Calculated properties

Formula  Case  Method  Heat capacity Cp at 300 K [J/(mol K)]  S_298.15 [J/(mol K)]  observed
rock salt RbCl  under 0.5 GPa  GGA-PBE  51.40  95.70  RbCl (Fm-3m) at ambient pressure: standard entropy = 95.9 J/(mol K) (298.15 K, evaluated compilation); RbCl (rock-salt, Fm-3m) at ambient pressure: heat capacity = 51.21 J/(mol K) (298 K)